DFT results

Calculations on hexagonal PtPb with optB88-vdW yield a formation energy from the elements of -0.23 eV per atom. In experiments on PtPb (P63/mmc), the formation enthalpy is -69.39 kJ/mol (high-temperature direct synthesis calorimetry).
Calculations on CsCl-type MgRh [Pm-3m, cubic] with r2SCAN yield an electronic density of states at the Fermi level N(EF) of 0.45 per eV per atom.
Calculations on Fe(SeO4)F [C2/c, monoclinic] (T = 600 K) with r²SCAN+U yield a lattice thermal conductivity of 2.0 W m-1 K-1, a monoisotopic lattice thermal conductivity of 2.0 W m-1 K-1, a phonon thermal conductivity κph in grains of size 100 nm of 1.8 W m-1 K-1, a lattice contribution to the thermal diffusivity of 0.69 mm²/s, a CV of 2.93 MJ/(m³ K) and a heat-capacity-weighted anharmonic linewidth-to-frequency ratio in percent of 6.6.
With r²SCAN+D4, we obtain for BiVO2(SeO3)2 [P2_1/c, monoclinic] a lattice parameter a of 6.779 Å, a unit cell dimension b of 7.108 Å, a lattice parameter c of 27.147 Å and a lattice angle β of 90.41 deg.
With rigid-ion Morse (force field), we obtain for SrCaGeO4 [Cmcm] a B0 of 144 GPa.
With r²SCAN+rVV10, we obtain for Tl2CaInBr5 [Cmc2_1, orthorhombic] a Br 4p orbital occupancy per atom of 5.5 and a band center ε_4p − E_VBM of occupied Br states of -2.32 eV.
Calculations on Ca2FeSbO6 [P21/c] with r²SCAN+U yield a formation energy from the elements of -2.47 eV per atom.
With r²SCAN+rVV10, we obtain for 1L tin monoxide/Ti3C2Cl2 an ideal work of separation (unrelaxed) of 0.193 J m-2, a vertical distance between the monolayer and the surface of 3.719 Å, a contact work function of 4.530 eV and a vacuum level with the sheet relative to that without it of 0.041 eV.
With r²SCAN+rVV10, we obtain for Rb4La3NpSe8 [R-3m, rhombohedral] an n-type DOS effective mass of 0.45 m_e, a CB effective density of states at 300 K of 7.5e+18 cm^-3, an energy difference from the first conduction band to the next with the same spin of 0.04 eV, an energy distance to the bottom of the conduction band of opposite spin of 0.14 eV, a hole effective mass mh* of 2.9 m_e and a DOS effective mass m*_DOS (holes) of 3.2 m_e.
Calculations on Pd2AuCuSn4 [P-3m1, trigonal] with PBEsol yield a V/N of 19.9 Å^3/atom.
With HSE06 + SOC, we obtain for electrons in Ba2SrBN3 [P4/mmm, tetragonal] a Seebeck coefficient α for a doping density of 1e+18/cm³ at 600 K of -501 μV K⁻¹, a Seebeck coefficient α for a doping density of 1e+19/cm³ at 600 K of -306 μV K⁻¹, a Seebeck coefficient α for a doping density of 1e+20/cm³ at 600 K of -131 μV K⁻¹ and a Seebeck coefficient α for a doping density of 1e+21/cm³ at 600 K of -80 μV K⁻¹.
With r2SCAN, we obtain for AgSbAsO6 [C2/c, monoclinic] a single-crystal elastic constant C11 of 293 GPa, a single-crystal elastic constant C12 of 136 GPa, a single-crystal elastic constant C13 of 61.1 GPa, a single-crystal elastic constant C22 of 261 GPa, a single-crystal elastic constant C23 of 46.5 GPa and a single-crystal elastic constant C33 of 125 GPa.